Calculated properties

Q: What does r2SCAN+U give for SrCa7Mn5Ti3O22 (P1)?
A: The minimum titanium–oxygen bond distance d_min is 1.80 Å, the minimum manganese–oxygen bond distance d_min is 1.88 Å, the minimum calcium–oxygen bond distance d_min is 2.23 Å and the minimum strontium–oxygen bond distance d_min is 2.43 Å.

Q: What does r2SCAN+rVV10 give for GePS (Pnna)?
A: The elastic constant C11 is 88.3 GPa, the elastic constant C12 is 43.9 GPa, the elastic constant C13 is 13.7 GPa, the elastic constant C22 is 90.4 GPa, the elastic constant C23 is 10.2 GPa and the elastic constant C33 is 25.2 GPa.

Task: estimate the PBEsol+DMFT result for LuInV2O8 (I-4m2).
Answer: largest persistent d-electron local moment in the paramagnet 0.029 μB and largest instantaneous d-shell magnetic moment 1.477 μB

Q: What does DFT-r2SCAN give for Ag4Zn5Ga2 (C2/m)?
A: The principal EFG component Vzz at the Ga site is -5.02 ×10²¹ V/m², the EFG asymmetry (Ga) is 0.97, the magnitude of CQ(Ga) is 20.8 MHz and the highest nuclear quadrupole resonance frequency of gallium is 11.9 MHz.

Q: What does DFT-HSE06 give for Ba4ZrSb4 (P-1)?
A: The calculated smallest direct band-gap energy Eg,dir is 1.35 eV.

Task: estimate the r2SCAN+U result for Li2CoW2O8 (P-1) (at 300 K).
Answer: frequency below which phonons contribute 50% of κL 64 cm^-1 and frequency below which phonons contribute 90% of κL 264 cm^-1

Q: What does r2SCAN+rVV10 give for C10H16N2O8Pd (P1)?
A: The density-of-states mass of conduction electrons is 17 m0, the effective density of states at the conduction band edge at 300 K is 1.7e+21 cm^-3, the gap to the next-higher conduction band is 1.06 eV, the mh is 15 m0, the hole DOS mass mdh is 10 m0 and the effective density of states in the valence band at 300 K is 8.3e+20 cm^-3.

Task: estimate the r2SCAN with spin–orbit coupling result for conduction-band electrons in CaMgO2 (calcium magnesium oxide) (Pnma).
Answer: maximum PF/τ at 300 K with a Seebeck coefficient of at least 100 μV/K in magnitude 2.8 ×10¹⁰ W/(m K² s) and maximum PF/τ at 600 K with a Seebeck coefficient of at least 100 μV/K in magnitude 11 ×10¹⁰ W/(m K² s)

Q: What does HSE06 with spin–orbit coupling give for valence-band holes in Mg4P6N12Te (I-43m)?
A: The (PF/τ)_max (300 K) is 8.8 ×10¹⁰ W/(m K² s), the (PF/τ)_max (600 K) is 8.9 ×10¹⁰ W/(m K² s) and the (PF/τ)_max (900 K) is 7.1 ×10¹⁰ W/(m K² s).

Task: estimate the DFT-r2SCAN result for Sr2CrPt3As4 (P-4m2).
Answer: largest sphere-integrated spin magnetisation 3.42 μB

Task: estimate the DFT-r2SCAN result for SnO2 (tin dioxide) (Pbcn).
Answer: formation energy per atom -1.86 eV atom⁻¹
In the lab, SnO2 (tetragonal, P42/mnm) shows a formation enthalpy of -581 kJ/mol (293 K).

Task: estimate the r2SCAN with HSE06's shift result for ZrO2-BaO glass (molar ratio 54:46) (remark: a learned potential made the glass).
Answer: calculated Eg (Tauc) 5.168 eV and n at 633 nm 1.982

Q: What does r2SCAN+rVV10 give for NiMnS2 (P-1)?
A: The mean atomic volume is 18.2 Å3/atom.

Q: What does DFT-r2SCAN give for YAu2Sb (I4/mmm)?
A: The Y 4d electron count per atom (filled states) is 2.2, the occupied Y 4d band centre relative to EF is -3.26 eV, the Au 5d electron count per atom (filled states) is 9.7, the occupied Au 5d band centre relative to EF is -4.70 eV, the Sb 5s electron count per atom (filled states) is 1.7 and the occupied Sb 5s band centre relative to EF is -9.70 eV.

Q: What does HISS give for BaGe7P12 (R-3)?
A: The calculated largest energy gap near the Fermi level is 1.944 eV, the calculated gap between the highest occupied and lowest unoccupied levels is 1.944 eV, the Hill shear modulus is 41.41 GPa, the E_Hill is 99.26 GPa, the elastic constant C11 is 126.0 GPa and the elastic constant C12 is 25.07 GPa.
As measured, BaGe7P12 (R-3) has a band gap of 1.6 eV (powder, diffuse reflectance).

Q: What does DFT-r2SCAN give for ZnMnScS4 (Imma)?
A: The magnetic moment per atom is 0.57 Bohr magnetons per atom.

Q: What does r2SCAN+U give for double perovskite Eu2NiMnO6?
A: The magnitude of CQ(Mn) is 4.74 MHz and the highest nuclear quadrupole resonance frequency of manganese is 1.31 MHz.

Q: What does DFT-r2SCAN give for ThAl3 (P63/mmc)?
A: The C_abs/V of a small sphere in water (400–700 nm) is 12 μm²/μm³ and the C_abs/V of a small sphere in water (700–1350 nm) is 3.2 μm²/μm³.

Task: estimate the DFT-r2SCAN result for Ag3AmSe3 (R-3).
Answer: formation energy per atom -0.74 eV atom⁻¹

Q: What does DFT-r2SCAN give for Ca(PF6)F (P-1) (at 300 K)?
A: The intragranular κ_lat along the c axis (grain size 100 nm) is 1.1 W/(m K).

Task: estimate the r2SCAN+U result for Lu2V2O7 (P1).
Answer: highest lattice vibrational frequency 863 cm^-1, ωLO,max at Γ 858 cm^-1, phonon band center 354 cm^-1, TD derived from the average phonon frequency 680 K, largest gap in the vibrational density of states (VDOS) 0 cm^-1 and zero-point energy 65.9 meV atom⁻¹

Q: What does DFT-HSE06 give for substitutional P on the O site (P_O) in La40O60 glass (remark: this method missed its lab check; a learned potential made the glass; only 2 of 4 sites gave a value; often inside a band)?
A: The standard deviation of the site distribution of vertical levels for the +1 to 0 transition, referenced to the valence band top is 0.08 eV.

Task: estimate the PBEsol+DMFT result for NbMoMgC (P-3m1).
Answer: calculated bandgap energy 0.00 eV

Q: What does r2SCAN+rVV10 give for Ga(010) on top of rock salt-structured HfN(001)?
A: The equilibrium interfacial distance d0 is 2.40 Å.

Q: What does DFT-HSE06 give for Be3PdTe4 (P42/mmc) (temperature: 300)?
A: The κL along the highest-κL direction (BTE, HSE06, 300 K) is 32.15 W/(m K), the average isotopically pure lattice thermal conductivity at 300 K (BTE, HSE06) is 29.93 W/(m K), the proportion of heat-carrying phonon scattering due to 4-phonon interactions at 300 K (Peierls-Boltzmann equation, HSE06 hybrid functional) is 7.5 %, the phonon mean-free-path at a normalised accumulated thermal conductivity of 0.5 at 300 K (Peierls–Boltzmann equation, HSE06) is 90.7 nm, the lattice thermal conductivity along the a axis at 300 K from the Boltzmann transport equation with HSE06 is 32.15 W/(m K) and the κL along b at 300 K (BTE, HSE06) is 32.15 W/(m K).

Q: What does DFT-r2SCAN give for the (011) surface of Mg2Ag6Ga3 (P-1)?
A: The work function is 4.02 eV.

Q: What does r2SCAN+rVV10 give for C3H9AlCl3P (P21/m)?
A: The principal EFG component Vzz at the Al site is -0.37 ×10²¹ V/m², the EFG asymmetry (Al) is 0.11, the magnitude of CQ(Al) is 1.33 MHz, the highest nuclear quadrupole resonance frequency of aluminum is 0.397 MHz, the principal EFG component Vzz at the P site is -5.90 ×10²¹ V/m² and the EFG asymmetry (P) is 0.03.

Task: estimate the DFT-r2SCAN result for Y8C5 (C2/m).
Answer: mean atomic volume 20.9 Å3/atom

Q: What does r2SCAN+rVV10 give for BaIn2P2 (P63/mmc) (at 600 K)?
A: The frequency below which phonons contribute 50% of κL is 47 cm^-1 and the frequency below which phonons contribute 90% of κL is 105 cm^-1.

Q: What does DFT-r2SCAN give for ZnCrN2 (Pna21) (at 300 K)?
A: The κL ∥ a (within one 100 nm grain) is 11 W/(m K), the lattice thermal conductivity along the b axis within a single 100 nm grain is 10 W/(m K) and the intragranular κ_lat along the c axis (grain size 100 nm) is 11 W/(m K).

Task: estimate the r2SCAN+rVV10 result for La4As2PTe (P2/m).
Answer: maximum ρλ over the transport axes 33.8 ×10⁻¹⁶ Ω m²

Task: estimate the DFT-r2SCAN result for Mn2FeNi (I-4m2).
Answer: average Bader volume of Mn 11.6 Å3, average Bader volume of Fe 12.3 Å3 and average Bader volume of Ni 13.3 Å3